DFT results

| Formula | Space group | Method | Remark | Compression modulus [GPa] | experiment |
|---|---|---|---|---|---|
| Fe5Ni4 | I4/mmm | DFT-r2SCAN | - | 192 | - |
| Sr4CaAu5 | P4/mmm | DFT-r2SCAN | - | 46 | - |
| Ti8CrGa2 | Immm | DFT-r2SCAN | - | 105 | - |
| Ti6CoSb2 | P-62m | DFT-r2SCAN | - | 123 | - |
| Ta2VMo2 | R-3m | DFT-HSE06 | - | 232 | - |
| Ni12AlP3 | P4/mmm | DFT-r2SCAN | - | 220 | - |
| YMn2GeSi | I4mm | DFT-r2SCAN | - | 90 | - |
| Cr8Pt | I4/mmm | DFT-r2SCAN | - | 270 | - |
| Li5Te2Br | Imm2 | DFT-r2SCAN | - | 20 | - |
| ZrPdZnIn | F-43m | DFT-r2SCAN | - | 129 | - |
| SrCaF4 | I4_1/amd | DFT-r2SCAN | - | 81 | - |
| Zr3PdPt2InAl2 | Amm2 | DFT-r2SCAN | - | 154 | - |
| Y2Cu3GaAl4 | P-4m2 | DFT-r2SCAN | - | 97 | - |
| rubidium strontium phosphate | Pnma | DFT-r2SCAN | - | 65 | - |
| La8Si5As | I-4 | DFT-r2SCAN | - | 54 | - |
| InGaAl3N5 | Imm2 | DFT-r2SCAN | - | 193 | - |
| Sr2Zn7In | P-4m2 | DFT-r2SCAN | - | 55 | - |
| Na2Mn3O7 | P-1 | r2SCAN+U | - | 92 | - |
| Au3In4 | R-3m | DFT-PBEsol | - | 72 | - |
| Mn6C3Sb2 | P4_2/m | DFT-r2SCAN | - | 112 | - |
| zinc-blende AlAs | F-43m | AFQMC | - | 79 | bulk modulus = 77 GPa (zincblende) |
| ZnGaAlSe4 | I-4 | DFT-r2SCAN | - | 46 | - |
| YInSe3 | R3c | DFT-PBEsol | - | 62 | - |
| TlIn5Se7 | P2_1/m | r2SCAN+rVV10 | - | 42 | - |
| Ti7Ta8PtC16 | P-1 | DFT-r2SCAN | - | 293 | - |
| Ca5GeSi2 | I4/mcm | DFT-r2SCAN | - | 43 | - |
| hafnium titanate | P2_12_12 | DFT-r2SCAN | - | 219 | HfTiO4 (columbite-type (alpha-PbO2), disordered cations, Pbcn): bulk modulus = 147 GPa (ceramic, 300 K, high-pressure x-ray diffraction) |
| CaFeP2O7 | P-1 | r2SCAN+U | - | 78 | - |
| Al4NPAs2 | P-42m | DFT (LDA) | - | 96 | - |
| In2AlAsS3 | Cm | r2SCAN+rVV10 | - | 36 | - |
| barium pentatitanate | P2_1/c | DFT-r2SCAN | - | 140 | - |
| CsPbBiI6 | P312 | DFT (LDA) | doubtful: it relaxed to a cell whose proportions differ from the given one's by over 8% | 14 | - |